formula & symmetry & system & functional & remark & result & experimental value \\
\hline
alpha-Sn & Fd-3m & -1% uniaxial strain along [111] & GFN1-xTB (tight binding) & - & lowest optical phonon frequency at Γ (imaginary shown as negative) 215.0 cm⁻¹ & - \\
TlPbSnTe₃ & P3m1 & - & isotropic Eliashberg theory in PBEsol & - & isotropic Eliashberg T_c 3.7 K & - \\
AgCuCl₂ & P3m1 & (0001) biaxial strain, ε_∥ = +3.6%, ε_⊥ = 0 & GFN1-xTB (tight binding) & - & lowest optical phonon frequency at Γ (imaginary shown as negative) 46.96 cm⁻¹ & - \\
B1 hafnium monocarbide & - & - & PBEsol & - & heat of formation -1.01 eV atom⁻¹ & formation enthalpy = -208 kJ/mol (298 K) \\
ordered Mg₀.₅Zn₀.₅Ga₃ & Fm3̄m & - & PBEsol & - & Allen–Dynes logarithmic average frequency 8.3 meV; London magnetic penetration depth of the defect-free crystal 29 nm; ξ_0 (clean limit) 197 nm; relative width of the superconducting gap distribution on the Fermi surface 24 %; twice the first moment of the Eliashberg function α²F(ω) 116 meV² & - \\
Cs₂LiAsO₄ & I4̄ & - & r2SCAN & - & volume 17.9 Å^3/atom & Cs2LiAsO4 (Cmc21): volume = 18.69 Å³/atom (diffraction) \\
Li2Mn3F12 & Cmm2 & - & r²SCAN+U & - & theoretical energy gap 1.30 eV & - \\
LiCaCo₂B₂ & Cmmm & - & r2SCAN & - & maximum local magnetic moment 0.77 μB; magnetisation μ_0M 0.23 T; Fermi-level spin polarization magnitude 24 %; FM stabilisation energy against the most favourable competing order 13 meV per magnetic atom & - \\
Sn₃(PO₄)F₃ & R3 & - & DD-r²SCANH with spin-orbit coupling & - & bandgap difference (lowest direct − fundamental, DD-r2SCANH) 0.02 eV & - \\
SrCaAu₂Ge₂ & P6̄m2 & - & r2SCAN & - & modulus of elasticity in shear 39 GPa; Young's modulus 96 GPa & - \\
LiMgPdSn-type MnFeCoSi & - & - & r²SCAN, at 300 K with vibrations & - & vibrationally corrected r²SCAN volume at 300 K 10.87 Å^3/atom & - \\
double perovskite Ba2FeMoO6 & Fm-3m & +1.5% uniaxial strain along [111], other dimensions held & LDA+U & - & electronic density of states near the Fermi level (within about 0.2 eV) 0.179 states/eV per atom; spin polarization P close to the Fermi level -98.68 %; highest spin magnetic moment among all atomic sites 3.961 μB & unstrained Ba2FeMoO6 (Fm-3m): ordered moment = 4.1 μB (for Fe, 10 K, neutron powder diffraction) \\
NaCl-type lithium hydride & - & (110) surface, 5.7-Å-thick slab & r2SCAN & - & surface energy 0.76 J m⁻² & - \\
Zn₃Bi₂ & Pn3̄m & at 1.5 GPa & r2SCAN & - & theoretical energy gap 0.00 eV & - \\
neptunium hexaboride & Pm3̄m & - & r2SCAN & - & calculated density 7.25 g/cm^3; E_hull (compound itself excluded from the hull) -31 meV per atom; energy of cohesion 6.40 eV atom⁻¹; N(E_F) 0.25 per eV per atom & - \\
CaCuSbAs & P4/nmm & - & r²SCAN+rVV10, for the best-conducting or the mean polarisation & above a zero of ε1 at 2.66 eV that is too damped to count & ħω_p of the lowest plasmon (most conductive polarisation or polarisation average) 15.44 eV & - \\
GaAl₂As₃ & P3m1 & - & PET-OMAD-S (machine-learned potential) & - & Debye characteristic temperature from elastic data 343.4 K & - \\
Sr₂PtH₆ & Fm3̄m & - & r2SCAN & - & volume 12.5 Å^3/atom & - \\
Cs2PoBr6 & Fm-3m & - & r²SCAN+rVV10 & - & net spin moment 0.00 μB/atom & - \\
rock-salt lutetium monosulfide & Fm3̄m & -0.75% isotropic strain within the (001) plane & PET-OMat-S (machine-learned potential) & - & elastic strain energy 1.791 meV per atom; direction-averaged in-plane stress σ_ip (positive for tension) -2.025 GPa & - \\
Zr₂N₂O & I4/mmm & - & PBEsol & doubtful & hole eff. mass (directional harmonic avg.) 0.655 m0 & - \\
Sn2SiO4 & Fd-3m & - & PBEsol & - & lowest optical phonon frequency at Γ (imaginary shown as negative) -115.7 cm⁻¹ & - \\
ThSn & Fm3̄m & - & r²SCAN+rVV10 & - & net spin moment 0.00 μB/atom & - \\
2H-carborundum & P6₃mc & -1.5% isotropic strain within the (0001) plane & r2SCAN & - & volume 10.1 Å^3/atom & unstrained SiC (P63mc): volume = 10.34 Å³/atom (diffraction) \\
CuAu-ordered In₀.₅Ga₀.₅P & P4̄m2 & -2% isotropic strain within the (001) plane & GFN1-xTB (tight binding) & - & volume 23.6 Å^3/atom & - \\
SrCd₂P₂ & C2/m & - & PBEsol & - & bulk modulus B 61 GPa & - \\
TaNbSi & P3m1 & - & MACE-MPA-0 (machine-learned potential) & - & elastic modulus C44 44.19 GPa; Poisson's ratio (Voigt–Reuss–Hill average) 0.415; polycrystalline longitudinal elastic wave velocity v_l 4.371 km s⁻¹; isotropic aggregate V_S 1.664 km s⁻¹; Debye characteristic temperature from elastic data 217.6 K & - \\
TiTaGe₂ & P4/mmm & - & LDA & - & basal-plane ρλ 13.02 10⁻¹⁶ Ω m²; bulk resistivity × MFP, c direction 11.75 10⁻¹⁶ Ω m² & - \\
VAl₃Ge & R3̄m & - & r2SCAN & - & theoretical energy gap 0.00 eV & - \\
palladium difluoride & P1̄ & - & r2SCAN & - & calculated density 5.24 g/cm^3; E_hull (compound itself excluded from the hull) 75 meV per atom; energy of cohesion 3.29 eV atom⁻¹ & PdF2 (phase not stated): cohesive energy = 3.46 eV per atom (heats of formation); PdF2 (tetragonal, P42/mnm): density = 5.76 g/cm³ (298 K) \\
Y₅Au₂Sb & I4/mcm & - & PBE & - & heat of formation -0.80 eV atom⁻¹ & - \\
CsTl(NO₃)₂ & Pmm2 & gap: HSE06, wavelength: 589, thickness: 500 & r²SCAN with independent particles and HSE06's gap, where absorption reaches 1 per μm & by direct transitions alone, 0.86 eV above the indirect gap & absorption onset (α = 1 μm⁻¹) 5.70 eV & - \\